Calculated properties

At the WC level, half-Heusler LiMgP (space group F-43m) shows a V/N of 18.0 Å³ per atom.
At the GGA-PBE level, Tl2MnCl6 (space group Fm-3m) shows a V/N of 27.5 Å³ per atom.
At the r²SCAN+U level, LiVSiO5 (space group Cmme) shows a V/N of 11.1 Å³ per atom.
According to PBEsol+D3(BJ), zinc-blende InP (space group F-43m) (at 2 GPa) has a V/N of 24.5 Å³ per atom. In experiments on InP (F-43m) at ambient pressure, the volume is 25.27 Å³/atom (diffraction).